{"formula": "CsP5", "sg": "Pmc21", "xc": "r2SCAN+rVV10", "bandgap pressure coefficient αP [meV/GPa]": -1.1, "theoretical bandgap volume deformation potential αV [eV]": 0.03, "theoretical direct-gap volume deformation potential aV [eV]": -0.39, "bulk modulus of elasticity [GPa]": 23.2}
{"formula": "Sm(SeO₃)Cl", "sg": "Pnma", "case": "substitutional Mg impurity at the Sm site", "xc": "r2SCAN with HSE06 band edges", "remark": "further charges may be stable", "emission linewidth at 300 K for electron capture by the 0 charge state [eV]": 0.70}
{"formula": "MgIrPdZn", "sg": "Pmmm", "xc": "r²SCAN", "N_5d(EF) of Ir in states/(eV·Ir atom)": 0.43, "N_4d(EF) of Pd in states/(eV·Pd atom)": 0.14, "N_3d(EF) of Zn in states/(eV·Zn atom)": 0.014}
{"formula": "Fe4Co3Al", "sg": "Im-3m", "xc": "r²SCAN", "heat of formation [eV/atom]": -0.1}
{"formula": "HfSe3", "sg": "P21/m", "xc": "r2SCAN+D4", "exfoliation energy normalised by in-plane area [meV/Å²]": 16.2, "E_exf (no vdW term) [meV/Å²]": 5.16}
{"formula": "TmZn2", "sg": "Imma", "xc": "r²SCAN", "mean phonon frequency ⟨ω⟩ for Tm atoms [cm^-1]": 89, "mean phonon frequency ⟨ω⟩ for Zn atoms [cm^-1]": 143}
{"formula": "Y2TeSe2", "sg": "Immm", "case": "Zr_Y center, under the most favorable growth conditions for the defect", "xc": "r2SCAN+rVV10 with HSE06 band edges", "remark": "further charges may be stable", "energy of defect formation with the Fermi level at the gap centre [eV]": 0.17}
{"formula": "Pb3SnTe4", "sg": "Pm-3m", "xc": "r2SCAN+rVV10 shifted to the HSE06 gap", "static index of refraction (electronic only)": 5.15, "high-frequency dielectric constant": 26.5, "real part of the complex refractive index at 589 nm": 7.59, "photon energy at which the direct absorption coefficient reaches 1 μm⁻¹ [eV]": 0.72, "theoretical absorption edge offset above Eg [eV]": 0.36, "photon energy at which the direct absorption coefficient reaches 10 μm⁻¹ [eV]": 1.39, "expt.": "Sn0.25Pb0.75Te (alloy, Fm-3m): electronic permittivity 38 (film, 300 K, infrared reflectivity)"}
{"formula": "Mg3MnN3", "sg": "P3", "case": "Mg_Mn^{0} center, 42-atom simulation cell", "xc": "N12-SX", "theoretical widest DOS gap near the Fermi level EF [eV]": 1.613, "theoretical energy of the lowest unoccupied state relative to the highest occupied state [eV]": 0.000, "net magnetic moment of the simulation cell (spin only) [μ_B]": 1, "largest on-site spin moment [μ_B]": 1.717}
{"formula": "zincblende MnSe", "xc": "r²SCAN", "direction-averaged CLTE at 300 K (full QHA with r2SCAN) [ppm/K]": 3.1, "percentage of the positive CTE contribution offset by negative-Grüneisen modes at 300 K (r2SCAN) [%]": 68}
{"formula": "TiRh4Zn2Mg", "sg": "P4/mmm", "xc": "PBEsol", "bulk resistivity at room temperature [μΩ-cm]": 10}
{"formula": "HfNi5", "sg": "Cmmm", "case": "-3% biaxial strain in the (100) plane", "xc": "r²SCAN", "lowest zone-centre optic mode frequency (negative when imaginary) [cm^-1]": 115.1}
{"formula": "La4PdO7", "sg": "C2/m", "case": "V_O^{0} center, 4i site at (0.37, 0, 0.3), O-rich conditions", "xc": "r²SCAN", "remark": "Another defect let the crystal relax to a form that is 3 meV per atom lower, so the crystal is unstable at 0 K", "formation energy E_f [eV]": 2.1}
{"formula": "AgCuCdGeSe4", "sg": "I-4", "xc": "r2SCAN + SOC", "remark": "The undoped crystal's own electrons and holes change the coefficient by 10 μV/K or more up to 10¹⁸ per cm³ at 300 K, up to 10¹⁹ at 600 K and up to 10²⁰ at 900 K, and the second set's often at heavier doping and lower temperature too. Those values, of which some even have their sign reversed, hang on the gap, and on giving electrons and holes the same relaxation time. r2SCAN usually makes a gap too narrow. HSE06 gives these bands a gap of 0.76 eV", "Seebeck coefficient along a at zero doping and T = 300 K [μV/K]": -175, "Seebeck coefficient along a at zero doping and T = 600 K [μV/K]": -101, "Seebeck coefficient along a at zero doping and T = 900 K [μV/K]": -78, "intrinsic Seebeck coefficient along the c axis at 300 K [μV/K]": -180, "intrinsic Seebeck coefficient along the c axis at 600 K [μV/K]": -108, "intrinsic Seebeck coefficient along the c axis at 900 K [μV/K]": -86}
{"formula": "YGaSnBr6", "sg": "P42nm", "xc": "r2SCAN+rVV10", "mean Bader charge on yttrium atoms [e]": 2.08, "mean Bader charge on gallium atoms [e]": 0.70, "mean Bader charge on tin atoms [e]": 1.24, "mean Bader charge on bromine atoms [e]": -0.67}
{"formula": "V3CoNi4", "sg": "I4/mmm", "xc": "r²SCAN", "elastic stiffness constant C11 [GPa]": 278, "elastic stiffness constant C12 [GPa]": 215, "elastic stiffness constant C13 [GPa]": 158, "elastic stiffness constant C33 [GPa]": 364, "elastic stiffness constant C44 [GPa]": 145, "elastic stiffness constant C66 [GPa]": 178}
{"formula": "La2NiSi3", "sg": "P6/mmm", "xc": "r²SCAN", "density of electronic states at εF [per eV per atom]": 0.55}
{"formula": "CaBi2S4", "sg": "Pnma", "xc": "r2SCAN+rVV10", "rms atomic displacement of calcium per Cartesian direction at 0 K [angstrom]": 0.055, "rms atomic displacement of bismuth per Cartesian direction at 0 K [angstrom]": 0.037, "rms atomic displacement of sulfur per Cartesian direction at 0 K [angstrom]": 0.055}
{"formula": "KNpF8", "sg": "P4/nmm", "xc": "r²SCAN", "average Bader volume per K atom [Å^3]": 19.9, "average Bader volume per Np atom [Å^3]": 12.1, "average Bader volume per F atom [Å^3]": 14.2}
{"formula": "Mg2Pd3Sb", "sg": "P-3m1", "case": "(0001) plane strained biaxially by -1.2%", "xc": "OFR2", "average volume per atom [Å³/atom]": 16}
{"formula": "ZnIn4Ga", "sg": "I422", "case": "(101) surface, ending in In over Zn", "xc": "r²SCAN", "work function φ [eV]": 4.1}
{"formula": "CaCu3Ga2Ru2O12", "sg": "Pn-3", "xc": "r²SCAN", "density-of-states mass of conduction electrons [m_0]": 2.3, "300 K effective density of conduction-band states NC [cm^-3]": 8.8e+19, "splitting between the lowest CB and the next like-spin CB [eV]": 0.00, "energy offset to the CBM of the other spin channel [eV]": 0.65, "mh [m_0]": 0.86, "density of states effective mass of holes [m_0]": 1.4}
{"formula": "Bi(TeO3)F", "sg": "Pca21", "xc": "r²SCAN", "B/G": 2.47, "longitudinal speed of sound [km/s]": 3.54, "vt [km/s]": 1.82, "average speed of sound [km/s]": 2.04, "ΘD [K]": 245, "κph,min [W/m-K]": 0.65}
{"formula": "Cs2NaRhI6", "sg": "Fm-3m", "xc": "r2SCAN + SOC", "spin-orbit-induced spin splitting in the valence band [meV]": 0.00, "valence-band spin-splitting strength αv [eV Å]": 0.00, "conduction-band spin splitting [meV]": 0.00, "spin-splitting coefficient α for conduction electrons [eV Å]": 0.00}
{"formula": "NASICON-type CaTi4(PO4)6", "xc": "r2SCAN shifted to the HSE06 gap", "photon energy at which the direct absorption coefficient reaches 1 μm⁻¹ [eV]": 4.64, "theoretical absorption edge offset above Eg [eV]": 0.00, "photon energy at which the direct absorption coefficient reaches 10 μm⁻¹ [eV]": 4.69, "direct absorption coefficient at 589 nm [per μm]": 0.00, "theoretical maximum power conversion efficiency of a 0.5 μm thick solar cell from direct absorption [%]": 0.0}
{"formula": "CaPdIrO6", "sg": "P-31c", "xc": "r²SCAN", "rms atomic displacement of calcium per Cartesian direction at 298 K [angstrom]": 0.085, "rms atomic displacement of palladium per Cartesian direction at 298 K [angstrom]": 0.065, "rms atomic displacement of iridium per Cartesian direction at 298 K [angstrom]": 0.065, "rms atomic displacement of oxygen per Cartesian direction at 298 K [angstrom]": 0.088}
{"formula": "Mn2Ti3Sn(PO4)6", "sg": "R3", "xc": "r2SCAN+U", "B/G": 2.41, "longitudinal speed of sound [km/s]": 7.90, "vt [km/s]": 4.08, "average speed of sound [km/s]": 4.57, "ΘD [K]": 584, "κph,min [W/m-K]": 1.6}
{"formula": "V2GeN", "sg": "P63/mmc", "xc": "r²SCAN", "elastic stiffness constant C11 [GPa]": 255, "elastic stiffness constant C12 [GPa]": 125, "elastic stiffness constant C13 [GPa]": 95.4, "elastic stiffness constant C33 [GPa]": 302, "elastic stiffness constant C44 [GPa]": 100}
{"formula": "MnFe6Ni", "sg": "Pmm2", "xc": "MEAM (force field)", "lowest zone-centre optic mode frequency (negative when imaginary) [cm^-1]": 80.17}
{"formula": "GaAl(BO3)2(01-12) surface", "sg": "R-3", "case": "top layer a half-occupied layer of O, then a half-occupied layer of B2O2, a half-occupied layer of O and GaAl", "xc": "r²SCAN", "offset of occupied surface levels above the VB edge [eV]": 0.76, "depth of empty surface states below the conduction band minimum [eV]": 0.71, "average surface stress (fxx + fyy)/2 (positive in tension) [N/m]": 2.0}
{"formula": "FeAsO3", "sg": "Pnma", "xc": "r2SCAN+U", "magnetic moment per atom [μB/atom]": 0.0}
{"formula": "black dioptase (CuSiO3)", "xc": "r²SCAN", "distance to the convex hull [meV atom⁻¹]": 50, "cohesive energy of the solid [eV/atom]": 5.49, "D_calc [g/cc]": 2.98}